Computed values

## Li₅BaCu₃ (space group P6/mmm, No. 191)
DFT-r2SCAN results
maximum local moment m_max: 0.14 Bohr magnetons
μ_0M_s: 0.05 T
absolute DOS spin polarization at E_F: 16 %
lowest energy among non-FM spin configurations, referenced to FM: 35 meV per magnetic atom

## LaYAl₂O₆ (space group P3̄m1, No. 164)
HSE06@PBE results
calculated E_g: 5.04 eV

## Ti₃AlB (space group Pm3̄m, No. 221)
PET-OMAD-S (machine-learned potential) results
bulk modulus B: 130 GPa

## KAg₂PS₄ (space group I4̄2m, No. 121)
DFT-r2SCAN results
electronic contribution to the dielectric constant from r2SCAN: 5.47

## anti-PbCl2-type Cs₂Se
r2SCAN+rVV10 results
formation energy per atom: -1.32 eV per atom

## Sr3Pd2As2 (space group Immm)
PBEsol, harmonic results
lowest Γ-point optical phonon frequency (PBEsol, negative if imaginary): 40 cm^-1
ω_max(Γ) (PBEsol, no NAC): 240 cm^-1
minimum phonon wavenumber over wave vectors that double the unit cell (DFT-PBEsol, negative when imaginary): 21 cm^-1
most negative imaginary-mode wavenumber calculated with the PBEsol functional (0 if none): 0 cm^-1
maximum phonon frequency (PBEsol): 240 cm^-1
PBEsol mean phonon frequency ⟨ω⟩: 107 cm^-1

## alpha-Pt₂Si, at 2.5 GPa
DFT-r2SCAN results
relative volume change: -1.072 %

## BaGa2SnSe6 (space group C2/c)
r2SCAN+rVV10 results
volume: 27.3 Å³/atom

## rock-salt TiN (space group Fm-3m), +1.2% uniaxial strain along [001]
MEAM (force field) results
volume: 9.6 Å³/atom
expt.: unstrained TiN (Fm-3m): volume 9.49 Å³/atom (diffraction)

## MgSO₃·5H₂O (space group P1, No. 1), no spin
r2SCAN+rVV10 results
calculated E_g: 5.18 eV

## CsSb3F10 (space group Cm)
DFT-r2SCAN results
formation energy per atom: -2.57 eV per atom

## ScHBr₂ (space group P6₃/mmc, No. 194)
r2SCAN+rVV10 results
D_calc: 4.44 g/cc
energy above the convex hull of competing phases: -10 meV atom⁻¹
atomization energy per atom: 3.91 eV per atom